According to r2SCAN meta-GGA, Mg3BN3 (magnesium boronitride) (P6_3/m, #176) has a cell volume per atom of 10.1 Å³/atom. Measurements on Mg3BN3 (P63/mmc) find a volume of 12.46 Å³/atom (diffraction). According to r2SCAN meta-GGA, InOs2Pa2 (P4/mbm, #127) has a 5s orbital population per In atom (occupied states) of 1.0, an occupied In 5s band centre relative to EF of -5.90 eV, a 5p orbital population per In atom (occupied states) of 1.8 and an occupied In 5p band centre relative to EF of -2.67 eV. According to HSE06 hybrid DFT, DyNa2KCl6 (R3, #146) (remark: 4f levels left out) has a calculated min. direct gap of 6.97 eV. At the r2SCAN+rVV10 level, Sr5PbP2 (I4/mcm) shows a ΔHf of -1.07 eV per atom.